DFT results

| Formula | Symmetry | experimental value | Theory | Remark | Result |
|---|---|---|---|---|---|
| C<sub>6</sub>H<sub>8</sub>ClCuN<sub>2</sub> | C2/c | - | r2SCAN+rVV10 | - | average Bader charge of N -1.30 e; average Bader charge of H 0.07 e; average Bader charge of Cu 0.74 e; average Bader charge of C 0.33 e; average Bader charge of Cl -0.70 e |
| Ba<sub>3</sub>Y<sub>2</sub>O<sub>5</sub>F<sub>2</sub> | I4/mmm | - | HSE06 | - | calculated E<sub>gap</sub> 5.22 eV |
| fluorite-type platinum dialuminide | - | formation enthalpy -252 kJ/mol (quoted from the de Boer and Pretorius compilations) | SCAN+rVV10 | - | enthalpy of formation -1.16 eV per atom |
| LaY<sub>2</sub>In intermetallic | Imm2 | - | r²SCAN | - | real part of the dielectric constant at a wavelength of 633 nm -2.2; absorptive part ε<sub>2</sub> of the complex permittivity for 633 nm light 22 |
| TiV2S6 | C2/m | - | r2SCAN+rVV10 | - | enthalpy of formation -1.18 eV per atom |
| La<sub>6</sub>Rh<sub>3</sub>Cu intermetallic | P2<sub>1</sub>/m | - | r²SCAN | - | enthalpy of formation -0.53 eV per atom |
| La2CoNiO6 | R-3 | - | HSE06 | - | atomic volume 11.3 Å3/atom |
| Ag<sub>3</sub>SbTe<sub>3</sub> | R-3 | - | r2SCAN+rVV10 | - | atomic volume 27.1 Å3/atom |
| GaGe<sub>3</sub>N<sub>5</sub> | C2/m | - | r²SCAN | - | atomic volume 12.9 Å3/atom |
| zirconium carbide (100) [Fm-3m] contact to lithium nitride (10-10) [P6/mmm] | - | - | r2SCAN+rVV10 with HSE06 band edges | this method failed a lab check: a barrier's change between two metals on one substrate | n-SBH 0.32 eV; p-SBH 1.68 eV |
| RaAg2GeS4 | I-42m | - | r²SCAN | - | number of electrons in occupied 4d states per Ag atom 9.9; mean energy of the filled silver 4d states measured from the valence band edge -3.64 eV; number of electrons in occupied 4s states per Ge atom 1.2; mean energy of the filled germanium 4s states measured from the valence band edge -10.89 eV; number of electrons in occupied 4p states per Ge atom 2.2; number of electrons in occupied 3p states per S atom 4.9 |
| Ti<sub>2</sub>MoRh<sub>9</sub> intermetallic | P4/mmm | - | r²SCAN | - | EFG V<sub>zz</sub> (Ti) 0.21 ×10²¹ V/m²; η of the EFG at Ti 0.00; modulus of the titanium nuclear quadrupole coupling e²Qq/h 1.25 MHz; highest Ti NQR frequency 0.267 MHz |
| MnAlF5 | Immm | - | HSE06 | - | lowest q = 0 optical phonon frequency ν<sub>opt</sub> (minus sign if imaginary) 53.02 cm^-1 |
| Tb<sub>3</sub>Pd<sub>7</sub>P<sub>4</sub> (terbium palladium phosphide) | C2/m | - | r²SCAN | - | enthalpy of formation -1.08 eV per atom |
| Ti4Ir2In5 | P2/m | - | r²SCAN | - | average Bader charge of Ti 1.31 e; average Bader charge of Ir -1.68 e; average Bader charge of In -0.37 e |
| Pt<sub>2</sub>CuZn intermetallic | P4/mmm | - | AM05 | - | atomic volume 13.5 Å3/atom |